* K2MnUTe4 (space group P2/m): hybrid DFT (HSE06) computed min. direct gap 1.38 eV
* La2SbS5Br (space group Pnma): hybrid DFT (HSE06) computed min. direct gap 2.12 eV, computed SOC-corrected band gap 2.10 eV, computed minimum direct band gap with spin-orbit coupling 2.10 eV
* NaLi2BP2O8 (space group P-1): DFT (r2SCAN) computed min. direct gap 6.77 eV
* Cu2ZnSnTe2Se2 (space group C2): hybrid DFT (HSE06) computed min. direct gap 0.60 eV, computed SOC-corrected band gap 0.43 eV
* PbSnO3 (space group R-3): hybrid DFT (HSE06) computed min. direct gap 4.23 eV [experimental value: PbSnO3 (Fd-3m): band gap = 2.8 eV (powder, UV-vis diffuse reflectance)]
* SrZnBr4 (space group I41/a): hybrid DFT (HSE06) computed min. direct gap 4.70 eV, computed SOC-corrected band gap 4.57 eV, computed minimum direct band gap with spin-orbit coupling 4.57 eV
* Li2In2Se3S (space group C2): r2SCAN+rVV10 computed min. direct gap 2.20 eV
* LiZn2Mn3O8 (space group C2/m): hybrid DFT (HSE06) computed min. direct gap 2.36 eV